{"compound": "Ba2AsSe3Br", "space_group": "Pnma", "system": "germanium-for-arsenic substitution", "method": "HSE06", "ε(0/+1) − E_v [eV]": 0.40, "E_c − ε(0/+1) [eV]": 2.19, "ε(-1/0) − E_v [eV]": 0.92, "E_c − ε(-1/0) [eV]": 1.67}
{"compound": "Mg3Al14O24", "space_group": "Cm", "system": "magnesium vacancy defect, Wyck. 2a, frac. coords. 0.51 0 0.76", "method": "r2SCAN with HSE06 band edges", "ε(-2/-1) − E_v [eV]": 2.07, "E_c − ε(-2/-1) [eV]": 4.36}
{"compound": "Ba2IrO4", "space_group": "I4/mmm", "system": "+2% biaxial strain in the (001) plane", "method": "rSCAN", "density of states within about 0.2 eV of the Fermi energy [states/eV per atom]": 0.576}
{"compound": "YbIr", "space_group": "Pm-3m", "method": "r2SCAN", "elastic tensor component C11 [GPa]": 174, "elastic tensor component C12 [GPa]": 116, "elastic tensor component C44 [GPa]": 65.8}
{"compound": "AgIBr", "space_group": "P-1", "method": "r2SCAN+rVV10", "E_coh per atom [eV per atom]": 2.29, "ρ [g cm⁻³]": 5.75, "energy of formation including the spin-orbit interaction [eV per atom]": -0.251}
{"compound": "Rb2MnV2O6Cl2", "space_group": "Iba2", "method": "r2SCAN+U", "theoretical direct band gap [eV]": 2.40}
{"compound": "Sr2PtNiO6", "space_group": "R-3", "method": "PBEsol+DMFT", "largest long-lived d-shell local moment in the paramagnetic state [μB]": 0.261, "maximum instantaneous local moment of a d shell [μB]": 1.292}
{"compound": "In4NAs3", "space_group": "P3m1", "system": "under an applied pressure of 6 GPa", "method": "r2SCAN", "ΔV/V [%]": -7.468}
{"compound": "HgOsO4", "space_group": "C2/c", "method": "HSE06", "theoretical electronic band gap E_g with SOC included [eV]": 0.00}
{"compound": "Ta4Al5", "space_group": "I4/mmm", "system": "neutral hydrogen in an interstitial position, supercell of 27 atoms, under tantalum-rich conditions", "method": "r2SCAN", "defect formation enthalpy ΔH_f [eV]": 0.2}
{"compound": "Sc3PTe2", "space_group": "C2/m", "method": "r2SCAN", "main component V_zz of the EFG tensor at P [×10²¹ V/m²]": -0.14, "phosphorus electric field gradient (EFG) asymmetry parameter": 0.87}
{"compound": "KFeSe2", "space_group": "C2/c", "system": "+1.5% biaxial strain in the (001) plane, other dimensions held", "method": "r2SCAN", "hole conductivity effective mass (directional harmonic mean) [m0]": 1.071, "largest local magnetic moment (spin contribution) [μB]": 3.391, "ΔE vs. the undeformed cell [meV per atom]": 1.292, "mean biaxial stress (tension positive) [GPa]": 0.542, "measured": "unstrained KFeSe2 (C2/c): ordered moment = 3 μB (for Fe, give or take 0.2)"}